DFT results

* YSBr (Pmmn): an estimate of Ce³⁺'s light (PBEsol ΔSCF and a learned potential's force constants, scaled to measurement) predicted energy of the 5d–4f luminescence of Ce³⁺ 2.82 eV
* cubic SrF2 (Fm-3m): an estimate of Ce³⁺'s light (PBEsol ΔSCF and a learned potential's force constants, scaled to measurement) predicted energy of the 5d–4f luminescence of Ce³⁺ 4.05 eV